Computed values

crystal & space group & system & functional & remark & result & experiment \\
\hline
CaAgZnAl$_2$ & Imm2 & - & DFT (r2SCAN) & - & density of states within about 0.2 eV of the Fermi level 0.414 states/eV per atom; Drude plasma energy (mean over directions) 6.386 eV; resistivity times mean free path, ρλ (mean over directions) 10.77 10⁻¹⁶ Ω m² & - \\
Sc$_2$MgGa$_2$ & P4/mbm & - & DFT (r2SCAN) & - & density 4.24 g/cm³; energy above competing phases -8 meV/atom; cohesive energy 3.66 eV/atom; states at Fermi level 0.60 per eV per atom & - \\
monoclinic ZrO$_2$ & P2$_1$/c & Ga$_{\mathrm{Zr}}$-N$_{\mathrm{O}}$ complex & DFT (r2SCAN) & - & transition level above valence band (+4/+3) 0.18 eV; transition level above valence band (+3/+2) 0.74 eV; transition level above valence band (+2/-2) 1.59 eV & - \\
Tl3AgNp2S6 & C2/m & - & r2SCAN+rVV10 & - & mean electron effective mass 19.00 m_e & - \\
Er$_3$Co$_4$Ga$_4$ & I-43m & - & DFT (r2SCAN) & - & density 8.97 g/cm³; energy above competing phases 80 meV/atom; states at Fermi level 0.64 per eV per atom & - \\
Ta$_2$Ir$_2$GaSb & I-42d & - & DFT (r2SCAN) & - & electrons per atom (filled shells, Ta 5d) 3.8; band centre from the valence band top (filled shells, Ta 5d) -2.34 eV; electrons per atom (filled shells, Ir 5d) 7.9; band centre from the valence band top (filled shells, Ir 5d) -3.26 eV; electrons per atom (filled shells, Ga 4s) 1.2; band centre from the valence band top (filled shells, Ga 4s) -6.56 eV & - \\
L10 NiPt & P4/mmm & (101) surface & DFT (r2SCAN) & - & adsorption energy of CO by r2SCAN -1.649 eV & - \\
chalcopyrite GaAlAs$_2$ & I-42d & As$_{\mathrm{Ga}}$ defect & r2SCAN with HSE06 band edges & further charges may be stable & zero phonon line (electron capture at charge +1) 1.20 eV; relaxation energy (electron capture at charge +1) 0.17 eV; mean phonon energy (electron capture at charge +1) 30 meV; lower bound on the Huang Rhys factor (electron capture at charge +1) 5.7; classical barrier to nonradiative capture (electron capture at charge +1) 1.54 eV; emission peak if radiative (electron capture at charge +1) 1.03 eV & - \\
Rb5InPb8 & R-3m & - & r2SCAN with spin–orbit coupling & The undoped crystal's own electrons and holes change the coefficient by 10 μV/K or more up to 10¹⁹ per cm³ at 600 K and up to 10²⁰ at 900 K, and the second set's often at heavier doping and lower temperature too. Those values hang on the gap, and on giving electrons and holes the same relaxation time. r2SCAN usually makes a gap too narrow. HSE06 gives these bands a gap of 0.50 eV & undoped Seebeck coefficient (300 K) -135 μV/K; undoped Seebeck coefficient (600 K) -26 μV/K & - \\
BaCa$_3$Se$_4$ & P4/mmm & at 8 gigapascals & DFT-PBEsol & - & volume 24.8 Å³/atom & - \\
cubic Cr$_3$B$_7$O$_{13}$Cl & - & - & r2SCAN+U and HSE06 & - & highest polar longitudinal frequency 1261 cm-1 & - \\
KCrO$_2$ & R-3m & - & r2SCAN+U & - & Curie Weiss temperature -9.3 K & Curie-Weiss temperature = -220 K (from the magnetic susceptibility) \\
K$_2$HfF$_6$ & Fm-3m & - & DFT (r2SCAN) & - & calculated band gap 8.10 eV & - \\
SrGeF6 & Fm-3m & -2.4% biaxial strain in the (111) plane & DD-r2SCANH+SOC & - & calculated smallest direct gap 13.45 eV & - \\
Au$_5$Ga$_2$Sb$_2$ & P-1 & - & DFT (r2SCAN) & - & field gradient Vzz (Ga) -4.78 ×10²¹ V/m²; field gradient's asymmetry (Ga) 1; quadrupole coupling size (Ga) 19.8 MHz; highest NQR line (Ga) 11.4 MHz; field gradient Vzz (Sb) -8.53 ×10²¹ V/m²; field gradient's asymmetry (Sb) 0.58 & - \\
Ba2FePbS6 & P4/mmm & - & DFT (LDA) & - & reflectance at 589 nm 32.06 %; refractive index at 589 nm 1.798; extinction coefficient at 589 nm 1.660; refractive index at 193 nm 1.612; extinction coefficient at 193 nm 1.563 & - \\